Computed values

- half-Heusler LiAuSb, (331) slab, Li-terminated, with Au beneath: DFT (r2SCAN) work function Φ 4.6 eV
- Pm-3n V3Sb(100) on C2/c SrSiO3(100): r²SCAN+rVV10 smallest cross-interface atomic separation 1.90 angstrom, interface dipole potential step ΔV 1.35 eV
- NaCaTlSi in F-43m: DFT (r2SCAN) mass density 4.971 g cm⁻³, mean distance to the closest neighbouring atom 3.177 angstrom, cell length a 7.337 angstrom, mean bond length between the Si site and its 8 nearest neighbours 3.177 angstrom
- Hg(IO3)2 in P21: r²SCAN+rVV10 and r²SCAN dominant Raman mode frequency 699 cm^-1, area percentage of the strongest Raman peak 13, scattering efficiency of the strongest Raman line 650 ×10⁻⁹ per cm per sr, total Raman scattering efficiency 5100 ×10⁻⁹ per cm per sr, mean ε∞ 4.49
- CsLaP4O12 in P2_1: r²SCAN+D4 average volume per atom 16 A^3/atom; vs experimental value: volume 16.23 Å³/atom (293 K, diffraction)
- Sr2HfO4 in P4_2/ncm: DFT (r2SCAN) average Bader volume per Sr atom 17.4 Å^3, average Bader volume per Hf atom 9.7 Å^3, average Bader volume per O atom 15.5 Å^3
- Sc2Sb on 3C-SiC(110): r²SCAN with HSE06 band edges (remark: this method failed its lab check) n-type Schottky barrier height 0.55 eV, p-type Schottky barrier height 1.67 eV
- Sr2Cu2HfS5 in C2/m: DFT (r2SCAN) stiffness matrix element C44 29.9 GPa, stiffness matrix element C55 32.6 GPa, stiffness matrix element C66 44.8 GPa, stiffness matrix element C15 0.4 GPa, stiffness matrix element C25 1.4 GPa, stiffness matrix element C35 -2.7 GPa
- Tl3Zn2F7 in I4/mmm: r²SCAN + spin-orbit coupling SOC-induced valence-band spin splitting 0.00 meV, valence-band spin-splitting coefficient α 0.00 eV Å, conduction-band spin splitting 0.00 meV, k-linear conduction-band spin-splitting coefficient 0.00 eV Å
- C3H9N3O3 in P-1: r²SCAN+rVV10 Bader partial charge averaged over C sites 0.45 e, Bader partial charge averaged over H sites 0.25 e, Bader partial charge averaged over O sites -0.58 e, Bader partial charge averaged over N sites -0.61 e
- MgLaAg2Ga2 in P-3m1: PET-MAD-S 1.6 (machine-learned potential) enthalpy of formation -0.4 eV atom⁻¹
- Fe2Pt9In in P4/mmm: DFT (r2SCAN) log-log slope of magnetic moment versus volume 0.36, bulk modulus −V(∂P/∂V) 237 GPa